DFT results

crystal  space group  experimental value  theory  computed energy band gap [eV]
orthorhombic As2 Ga1 In1  Pmc2₁  Ga0.5In0.5As (alloy, F-43m): band gap = 0.81 eV  HSE06  0.7
trigonal Au2 Pt4 S3 Se3  P3m1  -  AM05  0.0
monoclinic As4 Ga1 In3  P2/m  In0.75Ga0.25As (alloy, F-43m): band gap = 0.57 eV (12 K, band-to-band photoluminescence peak)  LDA  0.0
monoclinic Ce1 Cl5 Y1  P2₁/m  -  HSE06  1.0